{"compound": "HgTlKCl₄", "space_group": "No. 11", "method": "r2SCAN+rVV10", "electrons per atom (filled shells, K 3p)": 6.0, "band centre from the valence band top (filled shells, K 3p) [eV]": -11.74, "electrons per atom (filled shells, Tl 6s)": 2.0, "band centre from the valence band top (filled shells, Tl 6s) [eV]": -2.76, "electrons per atom (filled shells, Tl 6p)": 0.7, "electrons per atom (filled shells, Hg 5d)": 10}
{"compound": "C₈H₁₀CuNS", "space_group": "No. 146", "method": "r2SCAN+rVV10", "electrons per atom (filled shells, N 2p)": 3.2, "band centre from the valence band top (filled shells, N 2p) [eV]": -5.96, "electrons per atom (filled shells, H 1s)": 0.6, "band centre from the valence band top (filled shells, H 1s) [eV]": -6.61, "electrons per atom (filled shells, Cu 3d)": 9.8, "band centre from the valence band top (filled shells, Cu 3d) [eV]": -1.62}
{"compound": "RbAuCl4", "space_group": "C2/c", "method": "r2SCAN+rVV10", "mean phonon frequency (Rb) [cm-1]": 68, "mean phonon frequency (Au) [cm-1]": 115, "mean phonon frequency (Cl) [cm-1]": 181}
{"compound": "CdMnFr₂BrCl₅", "space_group": "No. 8", "method": "LDA+U", "largest spin moment on one atom [μB]": 4.602}
{"compound": "Li₆HoB₃O₉", "space_group": "No. 14", "system": "missing oxygen atom, on the 4e position, fractional coordinates 0.41, 0.55, 0.32", "method": "DD-RSH-CAM", "remark": "4f levels left out", "transition level above valence band (-1/-2) [eV]": 8.41, "transition level below conduction band (-1/-2) [eV]": 0.71}
{"compound": "CdCN₂", "space_group": "No. 166", "system": "-0.8% (0001) biaxial strain", "method": "HSE", "strain normal to the (0001) plane [%]": 0.476}
{"compound": "Hf₄GeP₇", "space_group": "No. 6", "method": "r²SCAN", "mean Bader basin volume (Hf) [Å³]": 12.5, "mean Bader basin volume (Ge) [Å³]": 16.1, "mean Bader basin volume (P) [Å³]": 19.0}
{"compound": "Ti₂AlC(0001) (P6₃/mmc)/Ti₂GaC(0001) (P6₃/mmc) stack", "method": "r2SCAN+rVV10", "work of separation [J/m²]": 4.97, "shortest distance across [Å]": 2.80, "contact potential [eV]": 0.27}
{"compound": "AlAs", "method": "r²SCAN", "strongest Raman line [cm-1]": 358, "strongest Raman line percent of area": 100, "strongest Raman line efficiency [×10⁻⁹ per cm per sr]": 480, "total Raman efficiency [×10⁻⁹ per cm per sr]": 480, "mean electronic permittivity": 8.21, "lab value": "electronic permittivity = 8.16 (300 K)"}
{"compound": "SrNiPt2Ga4", "space_group": "R-3m", "method": "r²SCAN", "unscreened plasma energy of free electrons [eV]": 5.08, "least unscreened plasma energy over polarisations [eV]": 2.41, "lowest plasmon [eV]": 14.33, "plasmonic quality −ε1/ε2 at 633 nm": 0.09, "sunlight absorbed by an opaque piece [%]": 40, "daylight through a 10 nm film [%]": 34}
{"compound": "NbC(100) (Fm-3m)/MgCN₂(01-12) (R-3m) stack", "method": "r2SCAN+rVV10", "remark": "this method failed a lab check: work of separation", "work of separation [J/m²]": 0.94}
{"compound": "HfGe₂ on an InAlAs₂(001) substrate", "method": "r²SCAN", "interface energy [J/m²]": -0.16}
{"compound": "K₂NaCoN₆O₁₂", "space_group": "No. 202", "method": "r2SCAN+U", "vibrational free energy (50 K) [meV/atom]": 94, "vibrational free energy (100 K) [meV/atom]": 91, "vibrational free energy (200 K) [meV/atom]": 80, "vibrational free energy (298 K) [meV/atom]": 61, "vibrational free energy (600 K) [meV/atom]": -29, "vibrational free energy (1000 K) [meV/atom]": -197}
{"compound": "PbS(100) (Fm-3m)/RbLaSe₂(10-11) (R-3m) stack", "method": "r2SCAN+rVV10", "work of separation [J/m²]": 0.43, "shortest distance across [Å]": 2.83, "interface dipole [eV]": 0.66}
{"compound": "(110) Os₃Ti₂Sc surface", "space_group": "No. 123", "method": "GGA-PBEsol", "surface energy [J/m2]": 2.89}
{"compound": "Rb2SnF8", "space_group": "C2/m", "method": "r²SCAN", "energy above hull [meV/atom]": 24, "cohesive energy [eV/atom]": 3.51, "density [g/cm³]": 3.62, "formation energy with spin-orbit coupling [eV/atom]": -2.437}
{"compound": "Mg2Ga", "space_group": "Pnma", "method": "r²SCAN", "volume [Å³/atom]": 19.8, "lab value": "Mg2Ga (P-62c): volume = 20.15 Å³/atom (diffraction)"}
{"compound": "SnCuHo₃S₇", "space_group": "No. 173", "method": "HSE", "remark": "4f levels left out", "calculated band gap [eV]": 2.56}
{"compound": "CuCoZr₂Ge₂", "space_group": "No. 122", "method": "r²SCAN", "bulk modulus [GPa]": 142}
{"compound": "Ta4Rh3Pd9", "space_group": "P-6m2", "method": "r²SCAN", "colour CIELAB (L*)": 82, "colour CIELAB (a*)": -1, "colour CIELAB (b*)": -1, "colour CIELAB (C*)": 2}
{"compound": "(111) C₁₂H₈Hg₂I₄N₆ surface", "space_group": "No. 2", "system": "I (out of C₂N₂I) termination above I and, on the other side, 2 H termination above H, C₂N₂ (out of C₂N₂I) and CN", "method": "r2SCAN+rVV10", "mean surface energy [J/m²]": 0.18, "filled surface states above valence top [eV]": 0.15, "mean tensile surface stress averaged over directions [N/m]": 0.0}
{"compound": "TiGeO4", "space_group": "P21/c", "system": "Ti vacancy", "method": "r2SCAN with HSE06 band edges", "zero phonon line (electron capture at charge -3) [eV]": 2.11, "relaxation energy (electron capture at charge -3) [eV]": 0.94, "mean phonon energy (electron capture at charge -3) [meV]": 58, "lower bound on the Huang Rhys factor (electron capture at charge -3)": 16.1, "classical barrier to nonradiative capture (electron capture at charge -3) [eV]": 0.37, "emission peak if radiative (electron capture at charge -3) [eV]": 1.17}
{"compound": "Ga₂Ti₆C", "space_group": "No. 225", "method": "r²SCAN", "unscreened plasma energy of free electrons [eV]": 2.28, "lowest plasmon [eV]": 16.42, "sunlight absorbed by an opaque piece [%]": 47, "daylight through a 10 nm film [%]": 23, "mean interband ε2 from 800 to 2500 nm": 32}
{"compound": "PdGe₂", "space_group": "No. 225", "method": "r²SCAN", "strongest Raman line [cm-1]": 155}
{"compound": "TaRhSn", "space_group": "F-43m", "system": "at 600 K", "method": "r²SCAN", "frequency below which heat is carried (50%) [cm-1]": 71, "frequency below which heat is carried (90%) [cm-1]": 151}
{"compound": "Cd₈Pt₃Cu", "space_group": "No. 221", "method": "r²SCAN", "density [g/cm³]": 10.07, "mean distance to the nearest neighbour [Å]": 2.722, "lattice constant a [Å]": 6.343, "mean distance from Pt to its 8 nearest neighbours [Å]": 2.760, "mean distance from Cu to its 8 nearest neighbours [Å]": 2.709}
{"compound": "Mn₃Ni₂O₈", "space_group": "No. 12", "method": "Boltzmann equation in r2SCAN+U+rVV10", "share of the lattice thermal conductivity that is tunnelling between modes at 300 K by the Boltzmann equation in r2SCAN+U [%]": 1.00, "mean width of the phonons, as a share of their frequency, at 300 K by the Boltzmann equation in r2SCAN+U [%]": 0.80}
{"compound": "m-ZrO₂", "system": "oxygen-site chlorine paired with a missing oxygen atom", "method": "HSE", "binding energy (positive if they attract) (Fermi level at mid-gap) [eV]": 0.49, "binding energy (positive if they attract) (Fermi level at the conduction band's bottom) [eV]": 0.29, "binding energy (positive if they attract) (between neutral defects) [eV]": 0.36}
{"compound": "Ti₄SiN₂", "space_group": "No. 63", "method": "r²SCAN", "mean Bader basin volume (Ti) [Å³]": 9.8, "mean Bader basin volume (Si) [Å³]": 21.7, "mean Bader basin volume (N) [Å³]": 11.8}
{"compound": "Sc₃YO₆", "space_group": "No. 206", "system": "scandium-site manganese", "method": "HSE", "zero phonon line (electron capture at charge 0) [eV]": 2.88, "relaxation energy (electron capture at charge 0) [eV]": 1.62, "mean phonon energy (electron capture at charge 0) [meV]": 69, "lower bound on the Huang Rhys factor (electron capture at charge 0)": 23.5, "classical barrier to nonradiative capture (electron capture at charge 0) [eV]": 0.25, "emission peak if radiative (electron capture at charge 0) [eV]": 1.26}
{"compound": "W₂Ti₂C₃", "space_group": "No. 160", "system": "neutral missing carbon atom (next to 6 Ti), 28-atom simulation cell, with respect to the elemental phases", "method": "r²SCAN", "formation energy [eV]": 1.83}
{"compound": "inverse spinel Ga₂MgO₄", "space_group": "No. 74", "method": "HSE", "electronic permittivity": 3.44, "refractive index": 1.85, "birefringence": 0.003, "reflectance below the gap": 0.090, "electronic polarisability [Å³ per formula unit]": 7.57, "lab value": "Ga2MgO4 (spinel, Fd-3m): refractive index = 1.88 (single crystal, at 600 nm, ellipsometry)"}